Simulation summary

Cu3Au-type PdCu3, +1.6% biaxial strain in the (001) plane, other dimensions held | optB86b-vdW | density of states within about 0.2 eV of the Fermi level 0.382 states/eV per atom | energy relative to the unstrained cell 6.116 meV/atom | mean in-plane stress, positive in tension 4.965 GPa
trigonal Ag2CuTi (P3m1) | rev-vdW-DF2 | density of states within about 0.2 eV of the Fermi level 0.582 states/eV per atom | mean Fermi velocity 4.373 10⁵ m/s
trigonal LiTi3S6 (P-3m1), +3% biaxial strain in the (0001) plane, other dimensions held | DFT-r2SCAN | density of states within about 0.2 eV of the Fermi level 0.446 states/eV per atom
trigonal RhAg (P3m1) | DFT (LDA) | density of states within about 0.2 eV of the Fermi level 1.022 states/eV per atom | mean Fermi velocity 3.491 10⁵ m/s
hexagonal PbHg2 (P6/mmm) | WC | density of states within about 0.2 eV of the Fermi level 0.344 states/eV per atom | mean Fermi velocity 10.89 10⁵ m/s
tetragonal WAlN (P4/nmm) | DFT-r2SCAN | density of states within about 0.2 eV of the Fermi level 0.263 states/eV per atom
C15 SrIr2 | DFT-PBEsol | density of states within about 0.2 eV of the Fermi level 1.018 states/eV per atom | Drude plasma energy (mean over directions) 3.370 eV | resistivity times mean free path, ρλ (mean over directions) 13.22 10⁻¹⁶ Ω m²
fcc Ca (Fm-3m), +1% biaxial strain in the (111) plane | DFT-PBE | density of states within about 0.2 eV of the Fermi level 1.200 states/eV per atom | mean Fermi velocity 4.169 10⁵ m/s | Drude plasma energy (along c) 4.261 eV | resistivity times mean free path, ρλ (mean over directions) 11.58 10⁻¹⁶ Ω m² | resistivity times mean free path, ρλ (in the basal plane) 11.07 10⁻¹⁶ Ω m² | resistivity times mean free path, ρλ (along c) 12.76 10⁻¹⁶ Ω m²
L10 NbIr | DFT-PBEsol | density of states within about 0.2 eV of the Fermi level 0.792 states/eV per atom | mean Fermi velocity 6.356 10⁵ m/s | shear modulus (Hill average) 116.7 GPa | Young's modulus (Hill average) 307.7 GPa | elastic constant C11 469.4 GPa | elastic constant C12 145.4 GPa; vs expt.: Young's modulus = 268 GPa (L1_0)
orthorhombic Au3In (Pmmn), (100) surface, 4.7 Å film | DFT (LDA) | density of states within about 0.2 eV of the Fermi level 0.382 states/eV per atom
V (Im-3m), +1.5% biaxial strain in the (110) plane, other dimensions held | DFT-PBE | density of states within about 0.2 eV of the Fermi level 1.855 states/eV per atom | mean Fermi velocity 3.762 10⁵ m/s | Drude plasma energy (mean over directions) 7.828 eV | resistivity times mean free path, ρλ (mean over directions) 3.593 10⁻¹⁶ Ω m² | energy relative to the unstrained cell 7.157 meV/atom | mean in-plane stress, positive in tension 5.458 GPa; vs expt.: unstrained V (Im-3m): plasma energy = 4.9 eV (295 K, Drude fit)
ZrTe2, sheet, two layers, turned 180°, Te over a deeper Te | optB88-vdW | density of states within about 0.2 eV of the Fermi level 0.319 states/eV per atom
ThCr2Si2-type BaRh2As2, (101) surface, 7.7 Å film | DFT-PBEsol | density of states within about 0.2 eV of the Fermi level 0.302 states/eV per atom
orthorhombic CuAl (Pmmn), on the lattice of AgAl | DFT-PBE | density of states within about 0.2 eV of the Fermi level 0.355 states/eV per atom | mean Fermi velocity 8.021 10⁵ m/s
rhombohedral Ti3W3Al2 (R32) | DFT-PBEsol | density of states within about 0.2 eV of the Fermi level 1.115 states/eV per atom | shear modulus (Hill average) 69.40 GPa | Young's modulus (Hill average) 184.8 GPa | elastic constant C11 271.6 GPa | elastic constant C12 133.7 GPa | elastic constant C13 139.5 GPa
Mo, (110) film, about 9 Å thick, with Ag for the outermost Mo | DFT (LDA) | density of states within about 0.2 eV of the Fermi level 0.601 states/eV per atom